{"formula": "Fe3Pd12Au", "sg": "P4/mmm", "xc": "r²SCAN", "Fermi-level density of states [per eV per atom]": 0.65}
{"formula": "BSiSbN4", "sg": "R3, #146", "case": "fixed BSiPN4 cell", "xc": "HSE06+BSE", "ground-state direct-exciton binding energy [eV]": 0.716, "lowest dipole-allowed exciton energy [eV]": 4.703, "RI at 589 nm (incl. excitons)": 1.985}
{"formula": "In3ZnSc2", "sg": "Fmmm, #69", "xc": "r²SCAN", "Fermi-level density of states [per eV per atom]": 0.46}
{"formula": "SnZrCu2", "sg": "P6_3/mmc, #194", "case": "(10-13) surface plane", "xc": "r²SCAN", "surface formation energy [J/m^2]": 1.6}
{"formula": "Co2MgCa2", "sg": "Immm, #71", "case": "fixed Ca2MgRh2 cell", "xc": "r²SCAN", "net spin moment [Bohr magnetons per atom]": 0.5}
{"formula": "YSc2Au4Si4", "sg": "Immm", "xc": "r²SCAN", "mean imaginary part of the interband dielectric function from 800 to 2500 nm": 23}
{"formula": "CsAg5Te3", "sg": "P42/mnm", "xc": "HSE06", "cell length a [angstrom]": 14.886, "lattice constant c [angstrom]": 4.645, "expt.": "a = 14.672, c = 4.601 Å (diffraction)"}
{"formula": "Ag2CuZr", "sg": "I4/mmm, #139", "xc": "HSE06", "calculated energy band gap [eV]": 0.0}
{"formula": "3R-WSe2", "case": "nitrogen at the selenium position (NSe), Wyckoff 3a (0, 0, 0.25), at the chemical potential limit that most favors the defect", "xc": "r2SCAN+rVV10 with HSE06 band edges", "energy of formation for net charge 0 with the electron chemical potential at the VBM [eV]": 1.50, "energy of formation for net charge -1 with the electron chemical potential at the VBM [eV]": 1.67}
{"formula": "In3Rh", "sg": "P4_2/mnm, #136", "case": "hole transport", "xc": "HSE06 + spin-orbit coupling", "300 K Seebeck coefficient when doped to 1e+18 carriers per cubic centimeter [μV K⁻¹]": -2, "300 K Seebeck coefficient when doped to 1e+19 carriers per cubic centimeter [μV K⁻¹]": -2, "300 K Seebeck coefficient when doped to 1e+20 carriers per cubic centimeter [μV K⁻¹]": -2, "300 K Seebeck coefficient when doped to 1e+21 carriers per cubic centimeter [μV K⁻¹]": -6}
{"formula": "TiSrO3", "sg": "P4mm, #99", "xc": "r²SCAN", "highest frozen-ion linear electro-optic coefficient [pm/V]": 1.61}
{"formula": "Zn5CdHgO7", "sg": "R3m, #160", "xc": "PBEsol", "cell volume per atom [Å3/atom]": 13}